According to HISS, InGa₃N₂As₂ (R3m) has a volume of 17.5 Å³/atom. According to r2SCAN, the point defect Va_{Zn}⁰ (site 1 of 2) in Ru₄Zn₂GaGe (P4/mmm) (32-atom cell, from the pure elements) has a defect formation energy of 2.00 eV. At the HSE06 level, Cs₂TcI₂Br₄ (I4/mmm) shows a computed band gap of 2.30 eV. At the HSE06 level, Ag₂HgSiTe₂Se₂ (C2) (temperature: 300) shows a lattice thermal conductivity in its best direction at 300 K by the Boltzmann equation in HSE06 of 0.53 W/(m K), a mean lattice thermal conductivity with one isotope of each element at 300 K by the Boltzmann equation in HSE06 of 0.50 W/(m K), a share of the heat-carrying phonons' scattering that is by four-phonon collisions at 300 K by the Boltzmann equation in HSE06 of 32.6 %, a free path beyond which half of the heat is carried at 300 K by the Boltzmann equation in HSE06 of 38.7 nm, a lattice thermal conductivity along a at 300 K by the Boltzmann equation in HSE06 of 0.51 W/(m K) and a lattice thermal conductivity along b at 300 K by the Boltzmann equation in HSE06 of 0.52 W/(m K). According to HSE06, CdSnAs₂ (cadmium tin arsenide) (I4̄2d) (remark: a coarse k-mesh leaves it low) has an electronic permittivity of 11.2. Experiment gives it an electronic permittivity of 13.69 (chalcopyrite). At the r²SCAN+U level, Li₃TiV₃O₈ (C2/m) shows a hole mass (at 9° from a) of 1.4 m_e, a hole mass (along b) of 4.0 m_e and a hole mass (at 9° from the normal to the ab plane) of 9.5 m_e. At the r²SCAN+U level, the (101) face of NiV₂Te₂O₁₀ (P1̄) (O termination above a half layer of Te and O, from the bulk band edges) shows a surface electron affinity of 4.58 eV. At the r2SCAN level, La4IrIn2 (C2/m) shows a colour CIELAB (L*) of 77, a colour CIELAB (a*) of -1, a colour CIELAB (b*) of 7 and a colour CIELAB (C*) of 7. At the r²SCAN+rVV10 level, K₂Zn₂MnTe₄ (C2/m) shows an electron mass (along b) of 0.18 m_e, an electron mass (at 30° from [101]) of 0.90 m_e and an electron mass (at 8° from [10−1]) of 2.4 m_e. At the r²SCAN+U level, LiMn2P3O10 (P21/m) shows a mean Bader charge (Li) of 0.92 e, a mean Bader charge (Mn) of 1.62 e, a mean Bader charge (P) of 3.88 e and a mean Bader charge (O) of -1.58 e. According to r²SCAN+U and HSE06, MnTiV₂O₆ (P1) has a strongest infrared line of 431 cm-1, a strongest infrared line's intensity of 1625 km/mol, a total infrared intensity of 11618 km/mol and a highest polar longitudinal frequency of 747 cm-1. According to r2SCAN, CdZnSbAs (P2₁2₁2₁) has an energy of formation of -0.12 eV/atom. According to r²SCAN+rVV10, Rb₅AsS₄Cl₂ (Amm2) has a field gradient Vzz (As) of 1.64 ×10²¹ V/m², a field gradient's asymmetry (As) of 0.20, a quadrupole coupling size (As) of 12.4 MHz, a highest NQR line (As) of 6.22 MHz, a field gradient Vzz (Cl) of -1.80 ×10²¹ V/m² and a field gradient's asymmetry (Cl) of 0.31. According to r2SCAN, Nb6C5 (P3112) has a bulk modulus of 249 GPa. At the r2SCAN level, ErMnGe (Pnma) shows a volume of 19.3 Å³/atom. Experiment gives it a volume of 19.19 Å³/atom (diffraction). At the r2SCAN level, Zn₅Ga (P4/mmm) shows an interband ε2 (3 eV) of 9.2 and an interband ε2 (5 eV) of 1.5.